Simulation summary

We ran LAK on B2PSb in R3m (remark: without LO-TO splitting) and found that its highest optical phonon frequency at Γ is 766 1/cm.
When epsilon-diindium trisulfide is calculated with PET-OMAD-S (machine-learned potential) (remark: without LO-TO splitting), the highest optical phonon frequency at Γ is 334 1/cm. Experimentally, In2S3 (tetragonal defect spinel, I41/amd) has a highest zone-centre phonon of 367 cm⁻¹ (Raman scattering).
We ran r²SCAN+D4 on LiCd2Br2Cl3 in P3m1 (remark: without LO-TO splitting) and found that its highest optical phonon frequency at Γ is 434 1/cm.
When potassium metatantalate in Pm-3m, No. 221 is calculated with PBEsol (remark: without LO-TO splitting), the highest optical phonon frequency at Γ is 533 1/cm. As measured, it has a highest zone-centre phonon of 543 cm⁻¹ (powder, 300 K, infrared reflectivity).
We ran r2SCAN on thallous perrhenate in Pnma, No. 62 (remark: without LO-TO splitting) and found that its highest optical phonon frequency at Γ is 998 1/cm.
We ran PET-OMat-S (machine-learned potential) on zinc-blende SiGe in F-43m, No. 216 (biaxially strained by -0.8% in the (001) plane) (remark: without LO-TO splitting) and found that its highest optical phonon frequency at Γ is 404 1/cm. Measurements on Si0.5Ge0.5 (diamond-type random alloy, Fd-3m) find a highest zone-centre phonon of 490 cm⁻¹ (film, 300 K, Raman scattering).
When KNa(N3)2 in P4/mcc is calculated with r2SCAN (remark: without LO-TO splitting), the highest optical phonon frequency at Γ is 2140 1/cm.
When BiSnSe2Br in C2/m is calculated with r²SCAN+rVV10 (remark: without LO-TO splitting), the highest optical phonon frequency at Γ is 178 1/cm.
We ran r2SCAN on rubidium metatitanate in I4mm, No. 107 (remark: without LO-TO splitting) and found that its highest optical phonon frequency at Γ is 806 1/cm.
When SrWSe4 in I4_1/a, No. 88 is calculated with PBEsol (remark: without LO-TO splitting), the highest optical phonon frequency at Γ is 314 1/cm.
When BiTeF in P6_3mc, No. 186 is calculated with PBEsol+D3(BJ) (remark: without LO-TO splitting), the highest optical phonon frequency at Γ is 218 1/cm.
When LiScS2 in R-3m, No. 166 is calculated with r²SCAN+rVV10 (remark: without LO-TO splitting), the highest optical phonon frequency at Γ is 375 1/cm.
When Nowotny–Juza lithium zinc nitride (external pressure of 5 GPa) is calculated with PET-MAD-S 1.6 (machine-learned potential) (remark: without LO-TO splitting), the highest optical phonon frequency at Γ is 509 1/cm.
We ran LDA on NiAs-type magnesium monosulfide (remark: without LO-TO splitting) and found that its highest optical phonon frequency at Γ is 421 1/cm. In experiments on MgS (Fm-3m), the highest zone-centre phonon is 240 cm⁻¹ (infrared spectroscopy).
We ran r²SCAN+rVV10 on TlIBrF in P2_1/m, No. 11 (remark: without LO-TO splitting) and found that its highest optical phonon frequency at Γ is 292 1/cm.
We ran r²SCAN+rVV10 on Cs2PbClF3 in I4mm, No. 107 (remark: without LO-TO splitting) and found that its highest optical phonon frequency at Γ is 301 1/cm.
We ran PBEsol on HfTi2CN2 in P-3m1, No. 164 (remark: without LO-TO splitting) and found that its highest optical phonon frequency at Γ is 628 1/cm.
We ran r2SCAN on (H3O)LiSeO4 in P1, No. 1 (remark: without LO-TO splitting) and found that its highest optical phonon frequency at Γ is 2921 1/cm.
We ran PBE+D4 on B2AsSb in P-4m2 (+3.6% biaxial strain in the (001) plane, other dimensions held) (remark: without LO-TO splitting) and found that its highest optical phonon frequency at Γ is 625 1/cm.
We ran PET-OMAD-S+D3(BJ) (machine-learned potential) on In2SeS in P-6m2, No. 187 (remark: without LO-TO splitting) and found that its highest optical phonon frequency at Γ is 284 1/cm.
When MoO3 in Pm-3m is calculated with r2SCAN (remark: without LO-TO splitting), the highest optical phonon frequency at Γ is 525 1/cm. In experiments on MoO3 (Pnma), the highest zone-centre phonon is 1000 cm⁻¹ (298 K, b_u Mo-O1 stretch, infrared spectroscopy).
We ran SevenNet-l3i5 (machine-learned potential) on rock-salt HfN in Fm-3m (+3% uniaxial strain along [001], other dimensions held) (remark: without LO-TO splitting) and found that its highest optical phonon frequency at Γ is 423 1/cm.
When Al2PSb in P-4m2, No. 115 (external pressure of 2 GPa) is calculated with PBEsol (remark: without LO-TO splitting), the highest optical phonon frequency at Γ is 401 1/cm.
We ran PBEsol on AlB2-type tantalum diboride (biaxially strained by -1% in the (11-20) plane) (remark: without LO-TO splitting) and found that its highest optical phonon frequency at Γ is 848 1/cm.